Simulation summary

compound, symmetry, system, theory, remark, result, expt.
KBa2PuO6, P21/c, -, r2SCAN+U, -, computed energy gap 2.40 eV, -
Hf3Sc2N4, P-3m1, -, DFT-PBEsol, -, cell volume per atom 12.5 Å3/atom, -
InMoO4, P21/c, "(100) surface, ending in O over Mo, from the bulk band edges", r2SCAN+U, -, E_vac − E_CBM 6.46 eV, -
CuNiSrSi, P63mc, -, DFT (r2SCAN), -, cell volume per atom 18.9 Å3/atom, -
Ti8Si2Sb, C2/m, -, DFT (r2SCAN), -, ρ × λ (worst axis) 48.4 ×10⁻¹⁶ Ω m², -
In2Te2Se, I41md, -, hybrid DFT (HSE06), -, ε_∞ 5.81; refractive index (RI) 2.41; linear birefringence 0.077; normal-incidence reflectance below the band gap 0.171; electronic polarizability α_e 29.4 Å³ per formula unit, -
PbHgCs2S4, C2, -, DFT-PBEsol, -, G_H 8.50 GPa; polycrystalline Young's modulus (Hill) 22.56 GPa; Poisson's ratio (Hill) 0.327; v_L (polycrystal) 2.528 km/s; v_t (polycrystal) 1.283 km/s, -
YSi3N5, P212121, "C on N's site, site 4a at 0.23 0.15 0.98, in the growth that favours it most", r2SCAN with HSE06 band edges, -, defect formation energy of the +1 charge state for E_F at the valence band edge 1.69 eV; defect formation energy of the 0 charge state for E_F at the valence band edge 2.41 eV; defect formation energy of the -1 charge state for E_F at the valence band edge 4.16 eV, -
Sr4CaMg5, P4/mmm, -, DFT (r2SCAN), -, E_f -0.05 eV atom⁻¹, -
Al2NiSr, R-3m, -, MACE-MPA-0 (machine-learned potential), -, E_f -0.37 eV atom⁻¹, -
VO2, I4/m, at 300 K, r2SCAN+U, -, lattice thermal conductivity along the a axis within a single 100 nm grain 4.1 W/m-K; lattice thermal conductivity along the b axis within a single 100 nm grain 4.1 W/m-K; c-axis κ_ph within one 100 nm crystallite 13 W/m-K, -
Sr3Cu2O5, Immm, at 600 K, DFT (r2SCAN), -, lattice thermal conductivity κ_L 3.6 W/m-K; lattice thermal conductivity without isotope scattering 3.6 W/m-K; phonon thermal conductivity κ_ph in grains of size 100 nm 2.8 W/m-K; lattice heat diffusivity 1.3 mm²/s; isochoric heat capacity Cv 2.85 MJ/(m³ K); heat-capacity-weighted anharmonic linewidth-to-frequency ratio in percent 5.4, -
Ag2Au9Al4, P-3m1, -, DFT (r2SCAN), -, avg. Im ε_inter for λ from 800 to 2500 nm 49, -
CoB, Pnma, -, DFT-PBEsol, -, cell volume per atom 7.5 Å3/atom, volume 7.86 Å³/atom (diffraction)
Co6TaHfSc4, I4/mmm, -, vdW-DF2, doubtful: it includes the strain energy of another functional's geometry, E_f -0.43 eV atom⁻¹, -
hexagonal AlYO3, P63/mmc, -, vdW-DF2, -, computed energy gap 3.52 eV, -
double perovskite BiKCs2F6, -, -, DFT (r2SCAN), -, E_f -2.85 eV atom⁻¹, -
zinc-blende SiGe, F-43m, "vacancy of Ge next to a vacancy of Ge, an ordered alloy", hybrid DFT (HSE06), v_Ge–v_Ge(-1) can rearrange into a lower defect, magnetic moment (q = -1) 1 μB, -
cubic LuNiSb(100) grown on orthorhombic Ba2PdF6(100), -, -, r2SCAN+rVV10, -, ideal work of separation 1.70 J/m2; shortest interfacial contact distance 2.10 angstrom; potential step due to the interface dipole -0.98 eV, -
ordered Mg0.5Zn0.5S0.5Se0.5, P63mc, at 1 GPa, DFT (LDA), -, cell volume per atom 21.4 Å3/atom, -
β-CoB4O7, -, at 600 K, r2SCAN+U, -, 50% thermal conductivity accumulation frequency at 100 nm grain size 141 cm-1; 90% thermal conductivity accumulation frequency at 100 nm grain size 638 cm-1, -
AlV6Ta, Amm2, -, DFT (r2SCAN), -, net spin magnetic moment including spin–orbit interaction 0.11 μB per formula unit, -
Ru2CsAs2, I4/mmm, -, DFT (r2SCAN), -, dimensionless electron–phonon coupling (EPC) strength λ 0.32; percentage of the electron-phonon coupling constant λ from the three lowest branches 29 %; critical temperature for superconductivity 0.00 K; T_c^aniso 0.13 K; Sommerfeld constant γ including the electron-phonon factor (1 + λ) 8.4 mJ/(K² mol of formula units); D(E_F) including both spins 0.54 per eV per atom, -
ZnAgCuMg, F-43m, -, DFT (r2SCAN), -, real part of the dielectric constant at a wavelength of 633 nm -11; imaginary part of the dielectric function at 633 nm 3.2, -